First-principles data

1. Fe2Rh4SnPb [Cmmm]: GAM theoretical band gap 0.0 eV
2. ordered Ga0.5Al0.5As [I-42d], in the unit cell of GaAlP2: DFT-PBEsol theoretical band gap 1.1 eV
3. Pb2FeO2BrCl [Cm]: r2SCAN+U+rVV10 nearest neighbours (Fe–O) 1.95 Å, nearest neighbours (Pb–O) 2.32 Å, nearest neighbours (Fe–Cl) 2.63 Å, nearest neighbours (Fe–Br) 2.80 Å
4. cubic monostrontium ruthenate(210), outermost layer a half-occupied layer of SrO, subsurface RuO2: DFT-r2SCAN tensile surface stress averaged over directions 0.7 N/m
5. BaCo3O6(001) [C2/m], outermost layer a half-occupied layer of Ba, subsurface 3 O: r2SCAN+U surface energy 1.1 J/m2
6. Y4Au2ZnGa [R-3m]: DFT-r2SCAN energy of formation -0.7 eV/atom
7. zinc-blende AlAs [F-43m], +1.5% uniaxial strain along [110]: CHGNet 0.3.0 (machine-learned potential) volume 24 Å³/atom; vs observed: unstrained AlAs (F-43m): volume = 22.67 Å³/atom (diffraction)
8. BaSr2LaRh [P4/mmm]: DFT-r2SCAN energy of formation -0.2 eV/atom